Compound & Space group & System & Method & Remark & Result & measured \\
\hline
tetragonal VTe₄ & P4/mcc & - & r2SCAN+rVV10 & - & B/G 1.67; longitudinal sound velocity 3.19 km/s; transverse elastic wave velocity vt 1.84 km/s; vm 2.04 km/s; Debye temperature TD 197 K; κ_min 0.40 W/(m·K) & - \\
amorphous Ge20Se71S9 & - & - & r2SCAN+rVV10 & a learned potential made the glass & density 4.00 g/cm^3 & - \\
monoclinic gadolinium orthotantalate & P2/c & temperature: 600 K & r2SCAN & - & median mean free path of heat carriers 13 nm; median vg (heat carriers) 2.7 km/s; median phonon scattering time for heat-carrying modes 4.3 ps & - \\
AgF2 & Fmm2 & - & HSE06+D3 & - & maximum local moment m_max 0.60 μ_B; μ_0M_s 0.00 T; min(E_non-FM) − EFM -15 meV per magnetic atom & AgF2 (Pbca): ordered moment = 0.7 μB (for Ag) \\